crystal, symmetry, case, functional, remark, result, measured
orthorhombic W₅Mo, "Cmmm, no. 65", -, r2SCAN, -, elastic shear modulus 156 GPa; Young's modulus 400 GPa; lateral contraction ratio ν 0.29; density 17.7 g/cm^3; modulus of hydrostatic compression 312 GPa; universal anisotropy index A^U 0.04, -
orthorhombic ZrGeTeSe₃, "Cmc2₁, no. 36", -, r²SCAN+rVV10, -, abs(CQ) for Ge 59.0 MHz; highest-frequency Ge NQR line 9.83 MHz; tellurium electric field gradient (Vzz) 26.9 ×10²¹ V/m²; quadrupole asymmetry parameter for tellurium 0.13, -
TaNi₃(100) grown on InGaZnO₄(112̄0), -, -, r²SCAN+rVV10, this method failed a lab check: work of separation, work of separation per unit area 2.49 J/m^2, -
Nb3Mn8Si, P3m1, -, r2SCAN, -, silicon electric field gradient (Vzz) -1.83 ×10²¹ V/m²; quadrupole asymmetry parameter for silicon 0.78, -
orthorhombic Sc₄O, "Cmce, no. 64", +3.6% shear strain between [001] and [010], r2SCAN, -, theoretical energy band gap 0.00 eV, -
monoclinic Y₂OS₂, "P2₁/c, no. 14", holes, r²SCAN + spin-orbit coupling, -, "Seebeck coefficient (1e+18 cm⁻³ doping, 600 K) 664 μV K⁻¹; Seebeck coefficient (1e+19 cm⁻³ doping, 600 K) 467 μV K⁻¹; Seebeck coefficient (1e+20 cm⁻³ doping, 600 K) 276 μV K⁻¹; Seebeck coefficient (1e+21 cm⁻³ doping, 600 K) 120 μV K⁻¹", -
monoclinic HfO₂, -, nearest-neighbor Sn_{Hf}–S_{O} pair, HSE06, a level of S_O–Sn_Hf may be missing, pairing energy (energy cost of separating the pair) for (S_{O}–Sn_{Hf})⁴⁺ from S_{O}⁴⁺ + Sn_{Hf}⁰ 0.49 eV; pairing energy (energy cost of separating the pair) for (S_{O}–Sn_{Hf})²⁺ from S_{O}²⁺ + Sn_{Hf}⁰ 0.28 eV; pairing energy (energy cost of separating the pair) for (S_{O}–Sn_{Hf})⁰ from S_{O}⁰ + Sn_{Hf}⁰ 0.74 eV; pairing energy (energy cost of separating the pair) for (S_{O}–Sn_{Hf})²⁻ from S_{O}⁰ + Sn_{Hf}²⁻ 0.64 eV, -
monoclinic Ag₂NiPdO₄, "P2/m, no. 10", -, r²SCAN+U, -, single-crystal elastic constant C44 12.8 GPa; single-crystal elastic constant C55 13.1 GPa; single-crystal elastic constant C66 58.0 GPa; single-crystal elastic constant C15 0.0 GPa; single-crystal elastic constant C25 -2.3 GPa; single-crystal elastic constant C35 -3.8 GPa, -
(1 0 0)-oriented orthorhombic Sc₃Cu₄Ge₄ surface, "Immm, no. 71", Sc₃Cu₄Ge₄ termination above Sc₃Cu₄Ge₄, r2SCAN, -, scalar surface stress ½ Tr f (positive if tensile) 1.4 N/m, -
cubic Y₃AuN, "Pm3̄m, no. 221", -, r2SCAN, -, average Bader volume per Y atom 16.4 Å3; average Bader volume per Au atom 42.3 Å3; average Bader volume per N atom 15.2 Å3, -
orthorhombic Rh₈Zn₅B₄, "Cmmm, no. 65", -, r²SCAN + spin-orbit coupling, "The undoped crystal's own electrons and holes change the coefficient by 10 μV/K or more up to 10²¹ per cm³ at 300 K, up to 10²¹ at 600 K and up to 10²¹ at 900 K, and the second set's often at heavier doping and lower temperature too. Those values hang on the overlap, and on giving electrons and holes the same relaxation time. r2SCAN can close a real gap", undoped c-axis Seebeck coefficient at 300 K 7 μV K⁻¹; undoped c-axis Seebeck coefficient at 600 K 15 μV K⁻¹; undoped c-axis Seebeck coefficient at 900 K 21 μV K⁻¹, -
orthorhombic SrPtH₄, "Immm, no. 71", -, r2SCAN, -, ε∞ (r2SCAN) 4.94, -
monoclinic AlAsSe₃, "C2/m, no. 12", -, r²SCAN+rVV10, -, phonon free energy at 50 K 31 meV/atom; phonon free energy at 100 K 25 meV/atom; phonon free energy at 200 K 3 meV/atom; phonon free energy at 298 K -30 meV/atom; phonon free energy at 600 K -172 meV/atom; phonon free energy at 1000 K -421 meV/atom, -
tetragonal RhPt₂Zn, "P4/mmm, no. 123", -, PBEsol+DMFT, -, maximum PM-phase persistent d-shell moment 0.099 Bohr magnetons; largest instantaneous d-shell magnetic moment 1.194 Bohr magnetons; effective mass enhancement 1.083, -
InGa₃N₄(010) [wurtzite (11-20)] grown on AlP(100), -, -, r²SCAN+rVV10, -, work of separation per unit area 2.20 J/m^2; shortest film–substrate distance 1.85 angstrom; interfacial dipole -0.25 eV, -
monoclinic CaPuTi₂O₆, "Pc, no. 7", -, r²SCAN+U, -, magnitude of ms(Pu) with SOC 4.21 Bohr magnetons, -
hexagonal Y₃CuGeSe₇, "P6₃, no. 173", "N_{Se} center, site 6c at 0.09 0.57 0.75, in the growth that favours it most", r²SCAN with HSE06 band edges, further charges may be stable, formation energy with the Fermi level at midgap 2.30 eV, -
orthorhombic LaCu₁₀Ag, "Pmmm, no. 47", -, r2SCAN, -, imaginary dielectric function ε2 (interband only) at 0.5 eV 118; imaginary dielectric function ε2 (interband only) at 0.75 eV 76; imaginary dielectric function ε2 (interband only) at 1 eV 40; imaginary dielectric function ε2 (interband only) at 1.25 eV 32; imaginary dielectric function ε2 (interband only) at 1.5 eV 23; imaginary dielectric function ε2 (interband only) at 2 eV 14, -
hexagonal Co₆RhIr, "P6̄m2, no. 187", -, r2SCAN, -, single-crystal elastic constant C11 358 GPa; single-crystal elastic constant C12 215 GPa; single-crystal elastic constant C13 148 GPa; single-crystal elastic constant C33 426 GPa; single-crystal elastic constant C44 80.5 GPa, -
m-ZrO₂, -, nearest-neighbor Nb_{Zr}–Ca_{Zr} pair, HSE06, -, pairing energy (energy cost of separating the pair) for Fermi energy at mid-gap 0.56 eV; pairing energy (energy cost of separating the pair) for Fermi energy at the conduction band edge -0.29 eV, -
orthorhombic MgPt₂Ga₂, "Pmmn, no. 59", -, r2SCAN, -, volume 16.7 Å3/atom, -
orthorhombic BiInS₃, "Ama2, no. 40", -, r²SCAN and r²SCAN+rVV10, signs depend on the cell's orientation, lattice contribution to the linear electro-optic coefficient r33 7.61 pm/V; lattice contribution to the linear electro-optic coefficient r51 -5.91 pm/V; lattice contribution to the linear electro-optic coefficient r13 -4.17 pm/V; lattice contribution to the linear electro-optic coefficient r23 -2.42 pm/V; lattice contribution to the linear electro-optic coefficient r42 0.03 pm/V, -
monoclinic LaAm₅N₆, "C2/m, no. 12", -, r2SCAN, -, D(EF) 0.79 per eV per atom, -
cubic ScMoV₄, "F4̄3m, no. 216", on the lattice of ScMoCr4, r2SCAN, -, lowest optical-branch frequency at the BZ center (negative for an imaginary mode) 120.1 1/cm, -
trigonal LiIrTe₂, "P3̄m1, no. 164", -, r2SCAN, -, theoretical Eg^dir 0.697 eV, -
hexagonal ZrSi₂, "P6₄22, no. 181", on the lattice of TaSi2, PBEsol, -, theoretical energy band gap 0.00 eV, "unstrained ZrSi2 (Cmcm): band gap = 0 eV (metallic, no gap)"
trigonal La₃CO₂, "P3̄m1, no. 164", -, r2SCAN, -, carbon electric field gradient (Vzz) 0.67 ×10²¹ V/m²; quadrupole asymmetry parameter for carbon 0.00; oxygen electric field gradient (Vzz) -0.08 ×10²¹ V/m²; quadrupole asymmetry parameter for oxygen 0.00; abs(CQ) for O 0.051 MHz; highest-frequency O NQR line 0.015 MHz, -
Heusler ScPd₂Sn, -, -, r2SCAN, "metallic, and in good metals electrons carry most of the heat", "κe (Wiedemann–Franz, 300 K) 16 W/m-K; ratio of bulk to shear moduli (K/G) 3.66; longitudinal acoustic velocity 4.58 km/s; transverse wave speed cT 2.05 km/s; average sound velocity 2.31 km/s; T_Debye 265 K; minimum lattice contribution to the thermal conductivity 0.72 W/m-K", "Debye temperature = 277 K (cubic L21 Heusler, ceramic, calorimetric, relaxation calorimetry)"
orthorhombic NbZn₁₆, "Cmcm, no. 63", -, r2SCAN, -, single-crystal elastic constant C11 136 GPa; single-crystal elastic constant C12 92.1 GPa; single-crystal elastic constant C13 87.0 GPa; single-crystal elastic constant C22 124 GPa; single-crystal elastic constant C23 68.6 GPa; single-crystal elastic constant C33 171 GPa, -
beta-B₆O, -, -, the RPA on the bulk modulus (on r²SCAN's orbitals), -, RPA bulk modulus 232 GPa, B6O (R-3m): bulk modulus = 228 GPa
Sr4CaO5, I4/m, Cr on Ca's site, HSE06, further charges may be stable, (2+/3+) charge transition level above the VBM 0.67 eV; (2+/3+) charge transition level below the CBM 4.21 eV; (1+/2+) charge transition level above the VBM 1.39 eV; (1+/2+) charge transition level below the CBM 3.49 eV; (0/1+) charge transition level above the VBM 2.93 eV; (0/1+) charge transition level below the CBM 1.95 eV, -
tetragonal Cr₃Ru, "P4/mmm, no. 123", "W_{Cr} center (13-fold site), 1 in 24", MS-PBEl, doubtful, "near-Fermi-level density of states (DOS, window half-width ≈ 0.4 eV) 0.727 states/eV per atom; spin polarization near the Fermi level 32.85 %; cell spin magnetic moment 11.65 Bohr magnetons; largest local spin magnetic moment μ_spin 1.593 Bohr magnetons", -